DFT results

Co4Na3O8 (space group R-3m, rhombohedral) | r2SCAN | mass per unit volume: 4.89 g/cm^3 | energy relative to competing phases: 5 meV per atom | atomization energy per atom: 4.52 eV/atom
layered LiCoO2 (space group R-3m) | PBEsol | unit-cell edge length a: 2.815 Å | lattice parameter c: 13.80 Å | mass per unit volume: 5.149 g/cm^3 | nearest-neighbor distance averaged over all atoms: 1.951 Å | distance from cobalt to the closest atom in its first coordination shell: 1.908 Å | longest Co–neighbour distance in the first coordination sphere: 1.908 Å [observed: a = 2.816, c = 14.016 Å (powder, cathode from discharged cell, before storage, X-ray diffraction), density = 5.05 g/cm³ (layered rhombohedral)]
α-thorium dicarbide (space group C2/c, monoclinic) | r2SCAN | enthalpy of formation: -0.39 eV/atom [observed: formation enthalpy = -117.2 kJ/mol (monoclinic, 298 K)]
GeS2Sr (space group P2_1/m, monoclinic), compare: mixture | RPBE against the same mixture | E_RPBE(compound) − E_RPBE(competing-phase mixture): -8 meV per atom
Cu3O4Tl2 (space group I4/mmm, tetragonal) | rev-vdW-DF2 | volume: 17.2 A^3/atom
AlAs3GaIn (space group P3m1, trigonal), neutral As-site vacancy (V_As) (next to 3 Al and 1 In), 24-atom cell, from the pure elements | PBE+D3(BJ) (remark: doubtful: it includes the strain energy of another functional's geometry) | defect formation enthalpy ΔHf: 3.23 eV
K2PbO3 (space group Cmc21) | HSE06 | total (electronic + ionic) dielectric constant: 8.8
lithium metaaluminate(001) slab (space group P4_12_12, tetragonal), 4.7 Å film | LAK | VBM depth below vacuum: 6.43 eV
AgAl4Pd (space group P4/mmm, tetragonal) | r2SCAN, for the best-conducting or the mean polarisation | lowest plasmon resonance energy (max-conductivity or avg. polarization): 2.37 eV
NaMo6S8 (space group P-1) | r2SCAN | root mean square Fermi velocity: 1.82 10⁵ m/s | anisotropy ratio of the plasma frequency (max/min): 1.90
half-Heusler NiSiTi | MS2 | direction-averaged hole mass mh (harmonic mean): 1.079 m_0
beryllium arsenide (space group P4_2/nmc, tetragonal) | r2SCAN | net spin moment: 0.00 μB/atom
BGa2P3 (space group P3m1, trigonal) | MACE-MPA-0 (machine-learned potential) | bulk modulus: 90 GPa
ordered Ca2Mg0.5Hg2.5 (space group P4/mmm, tetragonal) | r2SCAN | flat-surface absorptance averaged over the solar spectrum: 22 % | localized surface plasmon resonance quality factor −ε1/ε2 at 555 nm: 1.63 | power reflection coefficient at 555 nm: 73 % | light transmittance τv of a layer of thickness 10 nm under daylight illumination: 49 % | variation of reflectance R with polarisation at 555 nm: 5 points | second-largest principal plasma energy ħω_p as a fraction of the largest: 1
TiSiO4 (space group F-43m) | LDA | bulk modulus: 122 GPa
delafossite cuprous ferrite | r2SCAN+U | μ0M: 0.00 T | E(lowest non-FM order) − E(FM): -10 meV per magnetic atom [observed: saturation moment per atom = 1.25 μB (delafossite, rhombohedral, powder, in a saturating field, 8 K, pulsed-field magnetization)]
CoK2MnS4 (space group C222, orthorhombic) | r2SCAN | mass per unit volume: 2.96 g/cm^3 | energy relative to competing phases: 83 meV per atom | atomization energy per atom: 3.62 eV/atom | density of states at the Fermi energy: 0.27 per eV per atom
KNiAsO4 (space group R-3) | PBE | net spin moment: 0.00 μB/atom
ClCsO3U (space group C2/m, monoclinic) | r2SCAN | volume: 27.6 A^3/atom [observed: ClCsO3U (P21/m): volume = 22.59 Å³/atom (296 K, diffraction)]
Ni3O (space group P6_322, hexagonal) | PBEsol | net spin moment: 0.23 μB/atom
CuF6Mn2 (space group P2_1/c, monoclinic) | r2SCAN+U | mass per unit volume: 4.26 g/cm^3
Al7Li4Y3 (space group Immm, orthorhombic) | PBE | mass per unit volume: 2.95 g/cm^3 | energy relative to competing phases: 100 meV per atom | atomization energy per atom: 3.35 eV/atom | density of states at the Fermi energy: 0.58 per eV per atom
GeIn2Li2Se6 (space group Cc, monoclinic) | G0W0 with spin-orbit coupling | calculated band gap Eg: 2.66 eV [observed: band gap = 2.3 eV (powder)]
barium nitride hydride (space group R-3m, rhombohedral) | G₀W₀@r2SCAN (with r2SCAN's spin-orbit coupling added) | calculated minimum direct band gap (G0W0+SOC): 2.33 eV | calculated G0W0+SOC direct–fundamental gap difference: 0.29 eV
Tb6MgO6Cl8 (space group P-3m1), temperature: 300 | r2SCAN+rVV10 | lattice contribution to the thermal conductivity at room temperature (directional average, single isotope per element, r2SCAN + BTE): 10.79 W/m-K | four-phonon scattering fraction for heat-carrying modes at room temperature from the Boltzmann transport equation with r2SCAN: 4 % | thermal-conductivity-weighted median phonon mean free path at room temperature from r2SCAN BTE calculations: 42.7 nm
Y3PbC (space group Pm-3m) | PBE | net spin moment: 0.00 μB/atom
NbVC2 (space group P-6m2) | PBEsol | mass per unit volume: 5.938 g/cm^3 | nearest-neighbor distance averaged over all atoms: 2.066 Å | unit-cell edge length a: 3.578 Å | lattice parameter c: 4.233 Å | mean bond length between the V site and its 4 nearest neighbours: 2.079 Å
Mn7O12Pr (space group Im-3, cubic) | r2SCAN | enthalpy of formation: -2.30 eV/atom
cubic perovskite cesium calcium chloride (space group Pm-3m, cubic) | HSE06 | calculated Eg (direct): 7.07 eV
iron tetrafluoride (space group I4/mmm, tetragonal) | r2SCAN+U | net spin moment: 0.00 μB/atom
BiS2 (space group C2/m) | r2SCAN+rVV10 (remark: without LO-TO splitting) | highest phonon wavenumber at q = 0 (without LO–TO splitting): 494 cm^-1
BaGaHSn (space group P3m1, trigonal) | HSE06 | calculated Eg (direct): 0.90 eV